CuInTe2 in I-42d, +1% biaxial strain in the (001) plane by HSE -> calculated min. direct gap 0.988 eV; vs measured: CuInTe2 (chalcopyrite, I-42d): band gap = 0.94 eV (single crystal, 1.1e+17 carriers per cm³, 300 K, p-type, as-grown with slight In excess, optical absorption)
ferroelectric orthorhombic ZrO2, applied [001]–[010] shear of +2.4% by LAK -> calculated min. direct gap 4.612 eV; vs measured: unstrained ZrO2 (monoclinic, P21/c): smallest direct gap = 5.3 eV (electron energy loss spectroscopy)
GeSc4Se7 in P-3m1, +2.25% uniaxial strain along [11-20], other dimensions held by r²SCAN+rVV10 -> calculated min. direct gap 1.547 eV
CaZr2TeO8 in #65, (001) biaxial strain, ε = +1.5% by HSEsol -> calculated min. direct gap 4.332 eV, strain-induced change in total energy 5.897 meV per atom, mean in-plane stress σ_∥ (positive = tensile) 4.953 GPa
ordered Cd0.5Hg0.5S in #33, (001) biaxial strain, ε = +0.75% by HSE -> calculated min. direct gap 1.290 eV, hole effective mass (harmonic mean over directions) 0.312 m₀, strain-induced change in total energy 0.883 meV per atom, mean in-plane stress σ_∥ (positive = tensile) 0.733 GPa
AuAsO2 in #11, (001) biaxial strain, ε = +0.8% by LDA -> calculated min. direct gap 1.727 eV
ordered Sn0.5Ge0.5 in #186, (10-10) face, 7.5 Å thick hydrogen-passivated film by HSE -> calculated min. direct gap 1.322 eV
CuAlSe2 in #84 by LDA -> calculated min. direct gap 2.777 eV; vs measured: CuAlSe2 (I-42d): band gap = 2.7 eV
Al2Se3 in #33 by GGA-PBEsol -> calculated min. direct gap 0.981 eV; vs measured: Al2Se3 (wurtzite, P63mc): band gap = 3.1 eV (298 K)
In4Te2SeS in R3m by r²SCAN+D3(BJ) -> calculated min. direct gap 0.608 eV
Li5NCl2 in #71 by M08-SO -> calculated min. direct gap 5.349 eV
C14H14Cl2N2OHg in P-1 by M06-2X -> calculated min. direct gap 5.346 eV